First-principles data

According to HSEsol+SOC, Au4Ag2Sn3 (C2/m) has a volume per atom of 19 A^3/atom. According to r2SCAN+U, HfVO4 (C2/m) has a volume per atom of 13 A^3/atom. At the r2SCAN+rVV10 level, Cu2Al2Si5Se10 (C2) shows a volume per atom of 24 A^3/atom. According to PET-OMAD-S (machine-learned potential), Zr2Mo (Fmmm) has a volume per atom of 20 A^3/atom. According to r2SCAN, ScTe (P6_3/mmc) has a volume per atom of 25 A^3/atom. As measured, ScTe (P63/mmc) has a volume of 24.71 Å³/atom (293 K, diffraction). At the HSEsol level, CrAg8 (I4/mmm) shows a volume per atom of 17 A^3/atom. At the PET-OMat-S (machine-learned potential) level, Hf2InGe (P4/mmm) shows a volume per atom of 20 A^3/atom. According to r2SCAN, Pb2STe (P4/mmm) has a volume per atom of 31 A^3/atom.